DFT results

GaSr2SiP (space group P2_1/m, No. 11) by r²SCAN+rVV10 → rigidity modulus 24.0 GPa, Young's modulus 60.4 GPa, transverse contraction ratio 0.26, density ρ 3.63 g/cm³, bulk modulus B 40.4 GPa, universal anisotropy index A^U 0.59
RhTi (space group P4/mmm, No. 123) by DFT-r2SCAN → rigidity modulus 52 GPa
SnMgAg2S4 (space group I-4, No. 82) by DFT-r2SCAN → rigidity modulus 14.7 GPa, Young's modulus 40.7 GPa, transverse contraction ratio 0.38, density ρ 4.23 g/cm³, bulk modulus B 56.6 GPa, universal anisotropy index A^U 1.1
Mg2Ni6Si5 (space group Pm-3) by DFT-r2SCAN → rigidity modulus 80 GPa, Young's modulus 207 GPa
BeNi47Mn15B (space group Imm2, No. 44) by DFT-PBEsol → rigidity modulus 100 GPa, Young's modulus 258 GPa
LiBeTiF7 (space group Cm) by r²SCAN+U → rigidity modulus 19 GPa, Young's modulus 44 GPa
Ti2ZnLa2O8 (space group P-4m2, No. 115) by DFT-r2SCAN → rigidity modulus 58.4 GPa, Young's modulus 155 GPa, transverse contraction ratio 0.33, density ρ 5.45 g/cm³, bulk modulus B 147 GPa, universal anisotropy index A^U 0.91
Al7Fe5Zr (space group Imm2, No. 44) by DFT-r2SCAN → rigidity modulus 91.1 GPa, Young's modulus 221 GPa, transverse contraction ratio 0.21, density ρ 5.10 g/cm³, bulk modulus B 128 GPa, universal anisotropy index A^U 0.41
MoTaO4 (space group Cmmm, No. 65) by r²SCAN+U → rigidity modulus 86.8 GPa, Young's modulus 231 GPa, transverse contraction ratio 0.33, density ρ 7.87 g/cm³, bulk modulus B 223 GPa, universal anisotropy index A^U 3.9
Cu5Ni5Sr2 (space group Pmmm, No. 47) by DFT-r2SCAN → rigidity modulus 53.2 GPa, Young's modulus 138 GPa, transverse contraction ratio 0.30, density ρ 7.41 g/cm³, bulk modulus B 112 GPa, universal anisotropy index A^U 0.15
Ni4Be8Si (space group I4/m) by DFT-r2SCAN → rigidity modulus 113 GPa, Young's modulus 279 GPa
In4IrSc5 (space group P4/mmm, No. 123) by DFT-r2SCAN → rigidity modulus 46.3 GPa, Young's modulus 117 GPa, transverse contraction ratio 0.26, density ρ 6.87 g/cm³, bulk modulus B 80.7 GPa, universal anisotropy index A^U 0.55
YB3F12 (space group P6_3/m, No. 176) by DFT-r2SCAN → rigidity modulus 17 GPa, Young's modulus 42 GPa
MgAu5Ga (space group P4/mmm) by DFT-r2SCAN → rigidity modulus 23.9 GPa, Young's modulus 67.4 GPa, transverse contraction ratio 0.41, density ρ 14.3 g/cm³, bulk modulus B 121 GPa, universal anisotropy index A^U 0.49
Mn3NbC (space group P4/nmm, No. 129) by DFT-r2SCAN → rigidity modulus 102 GPa, Young's modulus 239 GPa
AgPt9CsGeSb2 (space group Amm2, No. 38) by DFT-r2SCAN → rigidity modulus 38 GPa, Young's modulus 98 GPa
SnCu3 (space group Cmcm, No. 63) by DFT-r2SCAN → rigidity modulus 46.3 GPa, Young's modulus 124 GPa, transverse contraction ratio 0.33, density ρ 9.15 g/cm³, bulk modulus B 124 GPa, universal anisotropy index A^U 0.29; vs measured: shear modulus = 46.7 GPa (by the pulse-echo method), Young's modulus = 123.2 GPa (by the pulse-echo method), Poisson's ratio = 0.32 (by the pulse-echo method), bulk modulus = 113.8 GPa (by the pulse-echo method); SnCu3 (orthorhombic Cu3Ti type, Pmmn): density = 8.9 g/cm³
Ag2PtBa (space group R3m, No. 160) by DFT-r2SCAN → rigidity modulus 20.3 GPa, Young's modulus 54.0 GPa, transverse contraction ratio 0.33, density ρ 8.78 g/cm³, bulk modulus B 50.9 GPa, universal anisotropy index A^U 2.2
Al2Pd3Sr (space group P6/mmm, No. 191) by DFT-r2SCAN → rigidity modulus 53.0 GPa, Young's modulus 137 GPa, transverse contraction ratio 0.29, density ρ 6.91 g/cm³, bulk modulus B 107 GPa, universal anisotropy index A^U 0.05
EuSi2 (space group I4_1/amd, No. 141) by DFT-r2SCAN → rigidity modulus 49.5 GPa, Young's modulus 119 GPa, transverse contraction ratio 0.20, density ρ 5.55 g/cm³, bulk modulus B 62.5 GPa, universal anisotropy index A^U 0.39; vs measured: density = 5.497 g/cm³ (X-ray)
Ga3AuSc2 (space group Pmm2, No. 25) by DFT-r2SCAN → rigidity modulus 57.8 GPa, Young's modulus 145 GPa, transverse contraction ratio 0.26, density ρ 7.66 g/cm³, bulk modulus B 95.0 GPa, universal anisotropy index A^U 0.29
Zn4CoO5 (space group P3m1) by r²SCAN+U → rigidity modulus 40.3 GPa, Young's modulus 111 GPa, transverse contraction ratio 0.38, density ρ 5.61 g/cm³, bulk modulus B 149 GPa, universal anisotropy index A^U 0.10
Ho2SiO4Se (space group Pbcm, No. 57) by DFT-r2SCAN → rigidity modulus 70.3 GPa, Young's modulus 177 GPa, transverse contraction ratio 0.26, density ρ 7.54 g/cm³, bulk modulus B 123 GPa, universal anisotropy index A^U 0.11; vs measured: Ho2SiO4Se (orthorhombic): density = 7.399 g/cm³ (calculated from lattice parameters, X-ray)
Fe3CrSb4 (space group P-3m1, No. 164) by DFT-r2SCAN → rigidity modulus 48.0 GPa, Young's modulus 119 GPa, transverse contraction ratio 0.24, density ρ 7.65 g/cm³, bulk modulus B 76.9 GPa, universal anisotropy index A^U 0.50
SnZrNiS3 (space group Cmcm, No. 63) by r²SCAN+rVV10 → rigidity modulus 28.4 GPa, Young's modulus 69.2 GPa, transverse contraction ratio 0.22, density ρ 5.19 g/cm³, bulk modulus B 32.7 GPa, universal anisotropy index A^U 3.1
BaO6 (space group C2/c, No. 15) by DFT-r2SCAN → rigidity modulus 9 GPa, Young's modulus 25 GPa
Lu2BaO4 (space group Cmcm, No. 63) by DFT-r2SCAN → rigidity modulus 66 GPa, Young's modulus 170 GPa
SrLaMnNbO6 (space group Pc) by DFT-r2SCAN → rigidity modulus 64 GPa, Young's modulus 167 GPa
Zn11AuY (space group C2/m, No. 12) by DFT-r2SCAN → rigidity modulus 52 GPa, Young's modulus 132 GPa
AuHfSc (space group P4mm, No. 99) by DFT-r2SCAN → rigidity modulus 48.5 GPa, Young's modulus 127 GPa, transverse contraction ratio 0.30, density ρ 11.3 g/cm³, bulk modulus B 108 GPa, universal anisotropy index A^U 0.62
Ru2Fe (space group Cmcm, No. 63) by DFT-r2SCAN → rigidity modulus 138 GPa, Young's modulus 350 GPa
Y5Ge2Sb (space group I4/mcm, No. 140) by DFT-r2SCAN → rigidity modulus 38.7 GPa, Young's modulus 96.9 GPa, transverse contraction ratio 0.25, density ρ 5.63 g/cm³, bulk modulus B 65.2 GPa, universal anisotropy index A^U 0.26